Simulation summary

With PBEsol, we obtain for RbLaO₂ (space group R-3m) (7.5 GPa) a lowest optical phonon frequency at Γ (imaginary shown as negative) of 80.44 cm⁻¹, a κl,avg (300 K) of 7.079 W/(m K), a lattice contribution to the thermal conductivity normal to the c axis at 300 K of 8.266 W/(m K), a lattice thermal conductivity parallel to c (300 K) of 4.705 W/(m K) and a directionally averaged lattice thermal conductivity at 300 K without isotope scattering of 7.122 W/(m K).
Calculations on hexagonal LaCl₃ (space group P6₃/m) (-4.5% (0001) biaxial strain, out-of-plane dimension fixed) with LDA yield a theoretical VBM–CBM gap of 4.33 eV. Experiment gives unstrained LaCl3 (P63/m) a band gap of 7.0 eV.
Calculations on Mg₄Sb₂O₉ (space group P-3c1) with r2SCAN yield a hole effective mass in the heaviest direction of 9.83 m_e, an energy separation to the next band at the valence band maximum of 0.20 eV, a minimum energy separation to the next conduction band for states near the CBM of 0.77 eV, a minimum VB1–VB2 splitting over states near the VBM of 0.00 eV, an absolute CBM offset between spin channels of 0.00 eV and a splitting between the spin-up and spin-down valence band maxima of 0.00 eV.
Calculations on DyScOS₂ (space group Pnma) (temperature: 300) with Boltzmann equation in PET-OMat, on a structure that the potential relaxed and DFT didn't yield a MLIP-BTE ⟨κ_lat⟩ at 300 K of 3.61 W/(m K), a largest eigenvalue of the κl tensor at 300 K (MLIP + BTE) of 6.00 W/(m K), a κL along the lowest-κ direction at 300 K (MLIP, BTE) of 1.87 W/(m K), a max/min LTC anisotropy at 300 K (MLIP-BTE) of 3.20, an average isotopically pure lattice thermal conductivity at 300 K (BTE, machine-learning potential) of 3.62 W/(m K) and a mean frequency-normalised phonon linewidth at 300 K from MLIP-based Boltzmann transport of 1.7 %.
Calculations on Rh₂CuSi (space group Fm-3m) (compare: mixture) with LDA yield a LDA equilibrium volume of 12.06 Å3/atom and a formation energy in the local density approximation of -0.580 eV atom⁻¹.
With r2SCAN+rVV10, we obtain for In₂HfI₆ (space group P2₁/c) a formation energy of -0.82 eV atom⁻¹.
Calculations on Eu₂ScSbO₆ (space group C2/m) with r2SCAN yield an average volume per atom of 13.0 Å3/atom.
Calculations on Lu₂CSe (space group P6₃/mmc) with r2SCAN+rVV10 yield a magnetic moment per atom of 0.00 Bohr magnetons per atom.
Calculations on a 2D sheet of MgPb₃O₄ (space group I4mm) (2 layers thick) with rev-vdW-DF2 yield an energy of cleavage of 0.24 J m⁻².
With r2SCAN+rVV10, we obtain for SbAsS₃ (space group P2₁/c) a volumetric mass density of 3.91 g/cm3, a formation energy with respect to competing phases of 18 meV/atom and a cohesive energy of 3.25 eV atom⁻¹. As measured, it has a density of 3.92 g/cm³ (getchellite).
Calculations on Li₃Ga₂ (space group R-3m) (shear strain of +3.6% between the [0001] and [11-20] directions) with PBEsol yield an average distance from each atom to its closest neighbor of 2.611 Å, a min. Li–1NN distance of 2.604 Å and a longest Li–X distance (X = first-shell neighbor) of 3.193 Å.
With PBEsol, we obtain for MgCdBeS₃ (space group P3m1) a hole effective mass mh* harmonically averaged over directions of 0.519 m_e, a VRH shear modulus G of 19.57 GPa, an E_Hill of 53.41 GPa, an elastic stiffness constant C11 of 89.46 GPa and an elastic stiffness constant C12 of 45.79 GPa.
With r2SCAN, we obtain for W2CrB4 (space group Immm) a volumetric mass density of 11.76 g/cm3, a cohesive energy of 6.65 eV atom⁻¹ and a DOS(EF) of 0.36 per eV per atom.
Calculations on BiSI (space group Pmmn) with r2SCAN+rVV10 yield a theoretical Kane energy EP of the lowest direct interband transition of 1.62 eV and a theoretical absorption onset offset E_onset − Eg of 0.11 eV.
With PBEsol, we obtain for CuAu-I GaAlAs₂ a volumetric mass density of 4.486 g/cm3, an average distance from each atom to its closest neighbor of 2.456 Å, a cell length a of 4.014 Å, a c lattice constant of 5.664 Å and an average distance from the As site to its 4 nearest neighbors of 2.456 Å.
With PBEsol, we obtain for rock-salt CaS (space group Fm-3m) (+1.6% (111) biaxial strain, out-of-plane dimension fixed) an average distance from each atom to its closest neighbor of 2.846 Å, a min. S–1NN distance of 2.846 Å and a longest S–X distance (X = first-shell neighbor) of 2.846 Å.
With PBE, we obtain for defect chalcopyrite CdIn₂Te₄ (space group I-4) an average volume per atom of 36.8 Å3/atom. Measurements on CdIn2Te4 (I-4) find a volume of 34.10 Å³/atom (diffraction).
With r2SCAN, we obtain for NaGaCr2O8 (space group C2/m) an average volume per atom of 13.1 Å3/atom.
Calculations on Fe₂SiSe₄ (space group Pnma) with r2SCAN yield a maximum altermagnetic splitting ΔE_max of 0.20 eV, an average altermagnetic spin splitting of 0.019 eV and an altermagnetic (AM) stabilisation energy ΔE = min(E_non-AM) − min(EAM) of 0.9 meV per magnetic atom.
Calculations on InAlN₂ (space group R3m) with PBEsol yield an average volume per atom of 12.9 Å3/atom.
Calculations on GdRhAs (space group Pnma) with r2SCAN yield a maximum magnetic moment on an individual atom of 7.05 μ_B, a μ0M of 0.00 T, a magnitude of the spin polarization at the Fermi level of 0.0 % and an energy change from FM to the most stable non-FM ordering of -3 meV per magnetic atom.
Calculations on Ag₂CuAl (space group P3m1) with r2SCAN yield a theoretical VBM–CBM gap of 0.00 eV.
With r2SCAN, we obtain for Yb₃Mg₂Ga (space group P-3m1) a formation energy of -0.26 eV atom⁻¹.
Calculations on In (space group I4/mmm) (-1.2% [100] uniaxial strain) with PBEsol (remark: doubtful: the k-mesh, or the interpolation on it, may be too coarse) yield an elastic strain energy of -0.331 meV/atom and a σ_uniaxial (tensile > 0) of -0.164 GPa.
With r2SCAN+rVV10, we obtain for SnPO3 (space group P-3) a volumetric mass density of 3.83 g/cm3, a formation energy with respect to competing phases of 86 meV/atom and a cohesive energy of 5.01 eV atom⁻¹.
Calculations on TiSiC₂ (space group P-4m2) (+2% (110) biaxial strain, out-of-plane dimension fixed) with PBEsol yield an electron band mass of 0.50 m_e.
With PBE, we obtain for rock-salt CsCl an electron band mass of 0.43 m_e.
With PBEsol, we obtain for AgAl₃ (space group P4/mmm) a K0 of 93 GPa.
Calculations on AlB2-type NbB₂ (space group P6/mmm) (6 GPa) with PBEsol yield a Debye temperature from elastic constants of 908.5 K. When NbB2 (P6/mmm) at ambient pressure is measured, the Debye temperature is 606 K (calorimetric, low temperature, acoustic modes only convention, low-temperature heat capacity).
Calculations on GaSe (space group C2/m) with HSE06 yield a theoretical direct band gap of 2.16 eV. Measurements on GaSe (phase not stated) find a smallest direct gap of 2.0 eV (single crystal, 298 K, E0 reflection peak at zone centre, same for both polarizations).
With PBEsol, we obtain for MgSnN₂ (space group R-3m) (remark: without LO-TO splitting) a highest optical phonon frequency at Γ of 585 cm⁻¹.
With HSE06, we obtain for LiGaO2 (space group Pmc21) a theoretical VBM–CBM gap of 4.94 eV. In experiments on LiGaO2 (Pna21), the band gap is 5.6 eV (powder, optical band gap).